Computed values

AuRbBr2Cl2 (No. 15) was studied in HSE06, where its computed minimum vertical gap between the valence and conduction bands equals 2.49 eV, its computed E_g^SOC equals 2.40 eV and its computed direct gap E_g,dir with spin-orbit coupling included equals 2.48 eV.
Interstitial Au in amorphous SiO2 was studied in HSE06 (remark: this method missed its lab check; a learned potential made the glass; HSE06 spreads holes too much in silica), where its standard deviation of the vertical +2 → +1 trap level above the valence band edge, taken over sites equals 0.45 eV, its standard deviation of the vertical +1 → 0 trap level above the valence band edge, taken over sites equals 0.66 eV, its standard deviation of the vertical 0 → +1 trap level above the valence band edge, taken over sites equals 0.38 eV, its standard deviation of the vertical 0 → -1 trap level above the valence band edge, taken over sites equals 0.16 eV and its standard deviation of the vertical -1 → 0 trap level above the valence band edge, taken over sites equals 0.78 eV.
Sc2AsTe (No. 166) was studied in r2SCAN, where its mean Bader effective charge Q_B of Sc equals 1.61 e, its mean Bader effective charge Q_B of As equals -1.89 e and its mean Bader effective charge Q_B of Te equals -1.33 e.
Within r2SCAN, ZnHg2MgTe4 (No. 160) (30% unlike-species pairs, R3m ordering) is found to have an E_rel (reference: R3m ordering, 40% unlike pairs) of 0.145 meV atom⁻¹.
Within PBEsol, Ga5Sc3N8 (P3m1) is found to have a harmonic average of the effective mass of holes over crystal directions of 0.651 m_e.
Within r2SCAN, Ta5HfC6 (No. 12) is found to have a bare Drude plasma energy of 6.77 eV, a smallest principal Drude plasma energy ħω_p of 6.42 eV, a lowest-energy plasmon of 23.68 eV, a plasmonic figure of merit −ε′/ε″ at 633 nm of 1.0, a solar absorptivity of the opaque material of 34 % and a luminous transmittance of a 10 nm thick film of 52 %.
CuYOSe (No. 129) was studied in PBEsol, where its lattice parameter along the a axis equals 3.844 Å, its c equals 8.586 Å, its ρ_calc equals 6.479 g/cm^3 and its mean NN distance equals 2.352 Å. Experiment gives CuYOSe (P4/nmm) a = 3.881, c = 8.743 Å.
Within r2SCAN, Zn6PtIr (No. 69) is found to have an Ir 5d contribution to N(E_F) in states per eV per Ir atom of 0.48, a Pt 5d contribution to N(E_F) in states per eV per Pt atom of 0.18 and a Zn 3d contribution to N(E_F) in states per eV per Zn atom of 0.010.
Within r2SCAN, Cr4FeCuSe4S4 (No. 216) is found to have a net spin moment of 0.50 μB/atom.
yavapaiite-type BaSnP2O8 was studied in r2SCAN, where its bulk modulus equals 68 GPa.
ordered GaSe0.5S0.5 (No. 10) was studied in r2SCAN+rVV10, where its rigidity modulus equals 18 GPa and its E equals 44 GPa.
A Sr–Ba defect pair (Sr_Hf–Ba_Hf) in m-HfO2 was studied in r2SCAN, where its transition level (2-/4-) above E_v equals 1.35 eV.
Al on Hf's site next to La on Zr's site in HfZrO4 (Pc) (an ordered alloy) was studied in HSE06 (remark: Al_Hf–La_Zr(0) can rearrange into a lower defect; the host may rearrange around Al_Hf–La_Zr(0); Al_Hf–La_Zr can rearrange into a lower defect), where its transition level (0/2-) above E_v equals 1.54 eV and its transition level (0/2-) below E_c equals 4.04 eV.
Within HSE06, Ca3Ga4Ge6 (C2/m) is found to have a computed band gap E_g of 0.00 eV.
Within r2SCAN+SOC, AsS2 (No. 5) is found to have a Seebeck coefficient at zero doping and 900 K with 1/τ(E) ∝ DOS(E) of 270 μV K⁻¹.
Y2C(0001) (R-3m) on HfO2(101) (P4_2/nmc) was studied in r2SCAN+rVV10 with HSE06 band edges (remark: this method failed a lab check: a barrier's change between two metals on one substrate), where its Φ_Bn equals 0.38 eV and its Φ_Bp equals 5.92 eV.
Within r2SCAN shifted to the HSE06 gap, ordered Cd0.2Zn0.8Se (No. 156) is found to have a long-wavelength index of refraction of 2.46, an electronic contribution to the dielectric constant of 6.07, a n(589 nm) of 2.68, a double refraction at long wavelengths of 0.038, a birefringence at 589 nm of 0.060 and an E_onset (direct absorption, α = 1/μm) of 2.01 eV.
Ti4Bi2O11 (No. 15) was studied in r2SCAN, where its band center of the strongest IR absorption equals 441 cm⁻¹, its IR intensity of the most intense mode equals 3809 km/mol, its ΣI_IR equals 33789 km/mol and its highest polar LO phonon frequency equals 957 cm⁻¹.
In3ZrMg2 (No. 65) was studied in r2SCAN with the coupling to phonons, where its γ (r2SCAN, with SOC correction if any) equals 5.32 mJ/(mol K²).
Al3Ca3N5 (No. 2) was studied in HSE06, where its electronic contribution to the dielectric constant equals 4.57, its optical refractive index equals 2.14, its optical birefringence equals 0.032, its R (below E_g) equals 0.131 and its electronic contribution to the polarizability equals 18.8 Å³ per formula unit.
Within vdW-DF2, brownmillerite-type Fe2Ca2O5 is found to have a volume per atom of 13.1 Å³ per atom. As measured, it has a volume of 12.40 Å³/atom (diffraction).
Ga2Fe5Si (No. 59) was studied in r2SCAN, where its net spin moment equals 0.00 μB/atom.
1T-PdSe2 (ε_[0001] = -2%, uniaxial) was studied in r2SCAN, where its lowest q = 0 optical phonon frequency ν_opt (minus sign if imaginary) equals 129.1 cm⁻¹.
The (111) surface plane of A15 Ta3Sb was studied in r2SCAN, where its surface energy σ equals 2.16 J/m².